C20H12N4S4 [C2/c], under 1 GPa pressure by r2SCAN+D3(BJ) -> lattice constant b 8.486 Å, density 1.779 g/cm³, mean distance to the nearest neighbour 1.252 Å, shortest distance from S to its first shell of neighbours 1.608 Å, longest distance from S to its first shell of neighbours 1.735 Å, change in volume -6.581 %; vs measured: C20H12N4S4 (C2/c): a = 11.796, b = 8.562, c = 18.814 Å (single crystal, 293 K, single-crystal X-ray diffraction, on the paper's own axes)